[r²SCAN+rVV10 with HSE06 band edges] Pnma Mg2SiO4(010) on Ia-3 Sc2O3(100): valence offset (film less substrate) = -1.00 eV, conduction offset (film less substrate) = 0.09 eV
[DFT (r2SCAN)] tetragonal Co6AlGe in P4/mmm: mean Bader basin volume (Co) = 12.2 Å³, mean Bader basin volume (Al) = 5.7 Å³, mean Bader basin volume (Ge) = 13.4 Å³
[r²SCAN+U] MnCrO3 in P-1, at 600 K: frequency below which heat is carried (50%) = 102 cm-1, frequency below which heat is carried (90%) = 264 cm-1
[r²SCAN+rVV10] triclinic C24H24N2O2 in P-1: mean Bader basin volume (C) = 9.0 Å³, mean Bader basin volume (H) = 6.7 Å³, mean Bader basin volume (O) = 17.8 Å³, mean Bader basin volume (N) = 21.2 Å³
[DFT (r2SCAN)] tetragonal Ba2AuZn4Ge3 in P-4m2: permittivity at 633 nm (ε1) = 6.1, permittivity at 633 nm (ε2) = 20
[mBEEF] rhombohedral Y3MoO6 in R-3: largest spin moment on one atom = 2.499 μB
[SCAN] cubic TmPt3 in Pm-3m: formation energy = -1.2 eV/atom; vs lab value: formation enthalpy -364 kJ/mol (by direct synthesis calorimetry)
[r²SCAN+rVV10 with HSE06 band edges] BaMgBiF in P4/nmm, O on Bi's site: emission width at 300 K (hole capture at charge 0) = 0.38 eV